crystal	space group	system	theory	remark	result	expt.
ScCo2Al	Fm-3m	-	DFT (r2SCAN)	the magnetic order is undecided	largest atomic moment 0.64 μB; magnetisation 0.00 T; size of the spin polarisation at Fermi level 0.0 %; lead of parallel spins over the best other order -1 meV per magnetic atom	-
Rb4ZnSbCl3	Pmn21	-	an optimally tuned hybrid (PBE-based, with a spin-orbit correction)	-	calculated excess of the least direct gap over the band gap, by the optimally tuned hybrid 0.00 eV	-
hcp La	P6$_{3}$/mmc	-2.25% biaxial strain in the (10-10) plane	WC	doubtful	mean Fermi velocity 3.061 10⁵ m/s	-
SrPd$_{2}$As$_{2}$	I4/mmm	-	DFT (r2SCAN)	-	density 7.52 g/cm³; cohesive energy 3.99 eV/atom; states at Fermi level 0.37 per eV per atom	-
K$_{3}$Cr$_{4}$F$_{12}$	P2/c	-	r²SCAN+U+rVV10	-	calculated least direct gap 0.98 eV	-
Y$_{5}$NiGaPb	Fmmm	-	DFT (r2SCAN)	the magnetic order is undecided	magnetic moment 0.0 μB/atom	-
Rb2TeI4Cl2	I4/mmm	-	DFT (r2SCAN)	-	density 3.99 g/cm³; energy above competing phases 21 meV/atom; cohesive energy 2.34 eV/atom	-
As4S4·2H2O	C2	-	r²SCAN+D4	-	volume 20 Å³/atom	-
Na$_{2}$PdC$_{2}$	P$\bar{3}$m1	+1% biaxial strain in the (0001) plane	GLLB-SC	doubtful	hole mass (harmonic mean over directions) 0.818 m_e	-
Ga$_{2}$Si$_{2}$O$_{7}$	C2/m	-	a calculation of effective masses (r²SCAN on HSE06's structure, without spin-orbit coupling)	-	hole mass in the lightest direction 1.72 mₑ; hole mass in the heaviest direction 7.39 mₑ; holes' distance to the next band at their edge 0.38 eV; electrons' least distance to the next band, among the states near their edge 2.91 eV; holes' least distance to the next band, among the states near their edge 0.00 eV	-
hexagonal close-packed Li	-	-	PET-OMAD-S (machine-learned potential)	-	elastic constant C44 4.72 GPa; Poisson's ratio (Hill average) 0.344; longitudinal speed of sound in a polycrystal 5.756 km/s; transverse speed of sound in a polycrystal 2.810 km/s; elastic Debye temperature 344.7 K	Debye temperature 355 K (hcp, calorimetric, low-temperature limit); Li (Im-3m): longitudinal speed of sound 6030 m/s; Li (bcc, Im-3m): Poisson's ratio 0.362 (298 K, annealed); Li (phase not stated): transverse speed of sound 2820 m/s (83 K)
zircon-type ErPO$_{4}$	-	-	DFT (r2SCAN)	-	volume 12 Å³/atom	volume 11.73 Å³/atom (diffraction)